Simulation summary

At the r2SCAN+rVV10 level, P-3m1 MgBr2(0001) on P4/nmm SnO(001) shows a work of separation (WoS) of 0.170 J/m^2, a shortest nearest-neighbor distance across the interface of 3.95 angstrom and an interface dipole Δ of -0.121 eV.
In experiments on unstrained Rb2PtCl6 (cubic, Fm-3m), the density is 3.94 g/cm³ (291 K). According to DFT-r2SCAN, vacancy-ordered double perovskite Rb2PtCl6 (space group Fm-3m) (+1% biaxial strain in the (001) plane) has a density ρ of 3.817 g/cm³, a mean nearest-neighbour distance of 2.603 angstrom, a distance from platinum to the closest atom in its first coordination shell of 2.336 angstrom, a longest Pt–neighbour distance in the first coordination sphere of 2.336 angstrom and a relative change in the (001) interplanar spacing of -0.885 %.
At the DFT-r2SCAN level, MoCr4Al (space group F-43m) shows a real part of the dielectric function at 633 nm of 2.4 and an ε″(633 nm) of 35.
According to DFT-r2SCAN, HfPtZn11 (space group C2/m) has a Zn–Zn nearest-neighbor distance of 2.51 angstrom, a nearest-neighbour bond length d(Pt–Zn) of 2.53 angstrom and a nearest-neighbour bond length d(Hf–Zn) of 3.04 angstrom.
At the DFT-r2SCAN level, CaNi5P2 (space group Immm) (remark: metallic, and in good metals electrons carry most of the heat) shows a K/μ of 2.02, a longitudinal elastic wave velocity (vl) of 6.18 km s⁻¹, a sound velocity vT (shear mode) of 3.38 km s⁻¹, a Debye sound velocity vD of 3.77 km s⁻¹, a Debye temperature TD of 479 K and a minimum lattice thermal conductivity κ_min of 1.3 W/m·K.
At the DFT-r2SCAN level, MgTaON (space group P63mc) shows a theoretical Eg (direct) of 1.88 eV.
According to DFT-r2SCAN, Y2Sc6Zr (space group P-62m) has a theoretical E_gap of 0.00 eV.
At the DFT-r2SCAN level, Ni5Pt6Ga (space group Immm) shows a partial DOS of Ni 3d states at EF per eV and Ni atom of 1.25, a partial DOS of Pt 5d states at EF per eV and Pt atom of 0.51, a partial DOS of Ga 4s states at EF per eV and Ga atom of 0.089 and a partial DOS of Ga 4p states at EF per eV and Ga atom of 0.19.
At the DFT-r2SCAN level, Sc2AgGa2 (space group C2/m) shows an ε2^inter(0.5 eV) of 76, an ε2^inter(0.75 eV) of 46, an ε2^inter(1 eV) of 33, an ε2^inter(1.25 eV) of 30, an ε2^inter(1.5 eV) of 20 and an ε2^inter(2 eV) of 13.
According to DFT-r2SCAN, YScNiRu (space group P4mm) has an elastic modulus c11 of 216 GPa, an elastic modulus c12 of 60.1 GPa, an elastic modulus c13 of 71.8 GPa, an elastic modulus c33 of 202 GPa, an elastic modulus c44 of 42.4 GPa and an elastic modulus c66 of 47.4 GPa.
At the DFT-r2SCAN level, Sc2RuZn3 (space group R-3m) shows a bulk modulus K of 120 GPa.
According to PET-MAD-S 1.6 (machine-learned potential), LiBrF2 (space group P63/mmc) (remark: doubtful: the cell is unstable against strain in DFT) has a C11 of 42.46 GPa, a C12 of 21.43 GPa, a C13 of 20.78 GPa, a C33 of 139.7 GPa and a C44 of -14.16 GPa.
According to DFT-HSE06, a selenium vacancy in In6Se7 (space group P21/m) (site 2e at 0.16 0.25 0.49) has an ε(+/2+) − Ev of 0.29 eV, an Ec − ε(+/2+) of 0.01 eV, an ε(0/+) − Ev of 0.31 eV and an Ec − ε(0/+) of 0.00 eV.
According to DFT-r2SCAN, Li4MoO5 (space group P-1) has an rms vibrational amplitude of Li in the a direction at 298 K of 0.117 angstrom, a b-axis RMS displacement of Li at 298 K of 0.128 angstrom, a root-mean-square displacement of lithium along the c axis at 298 K of 0.122 angstrom, an rms vibrational amplitude of Mo in the a direction at 298 K of 0.067 angstrom, a b-axis RMS displacement of Mo at 298 K of 0.079 angstrom and a root-mean-square displacement of molybdenum along the c axis at 298 K of 0.063 angstrom.
According to DFT-HSE06, amorphous (La2O3)0.379(SiO2)0.497(TiO2)0.124 (remark: a learned potential made the glass) has a theoretical bandgap with tail states of 5.119 eV.
Experimentally, unstrained Co (Fm-3m) has a volume of 11.17 Å³/atom (diffraction). At the EAM (force field) level, cobalt (Co) (space group P4132) (-3% biaxial strain in the (110) plane) shows an average volume per atom of 11.3 Å³ per atom.
At the DFT-r2SCAN level, alpha-silver aluminum oxide shows a temperature derivative of thermal pressure in the a direction at 300 K of 3.8 MPa/K, a compressive thermal stress along b per unit temperature rise in a fixed cell at 300 K of 3.8 MPa/K and a ∂Pc/∂T at constant strain at 300 K of 3.1 MPa/K.
According to DFT-HSE06, In14AlSb3As12 (space group P1) has a theoretical E_gap of 0.45 eV.
At the HSE06+SOC level, n-type conduction in GaAlO3 (space group R32) shows a 900 K Seebeck coefficient when doped to 1e+18 carriers per cubic centimeter of -497 μV/K, a 900 K Seebeck coefficient when doped to 1e+19 carriers per cubic centimeter of -301 μV/K and a 900 K Seebeck coefficient when doped to 1e+20 carriers per cubic centimeter of -127 μV/K.
According to DFT-r2SCAN, Mn4GaC2As (space group P-6m2) (at 4.5 GPa) has a theoretical E_gap of 0.00 eV.
According to r2SCAN+U+rVV10, potassium hexachlorotungstate(IV) (K2WCl6) (space group C2/m) has a n(K 3p) per atom summed over filled states of 6.0, a DOS-weighted average of E − E_VBM over occupied K 3p states of -12.49 eV, a n(W 5d) per atom summed over filled states of 4.2, a n(Cl 3p) per atom summed over filled states of 5.5 and a DOS-weighted average of E − E_VBM over occupied Cl 3p states of -2.60 eV.
At the DFT-r2SCAN level, braggite (PdPt3S4) shows a band-gap shift per unit pressure of 10.5 meV/GPa, a theoretical bandgap volume deformation potential αV of -1.62 eV, a theoretical aV (lowest direct gap) of -1.86 eV and a B of 155 GPa.
According to DFT-PBEsol, ZrMoCN (space group R3m) (at 3 GPa) has a density of electronic states g(E) within roughly 0.2 eV on either side of the Fermi level of 0.359 states/eV per atom and an average Fermi velocity of 5.152 10⁵ m/s.
At the DFT-r2SCAN level, double perovskite Ca2ScSbO6 shows an elastic modulus c44 of 103 GPa, an elastic modulus c55 of 88.0 GPa, an elastic modulus c66 of 98.9 GPa, an elastic modulus c15 of -0.6 GPa, an elastic modulus c25 of 3.0 GPa and an elastic modulus c35 of -5.4 GPa.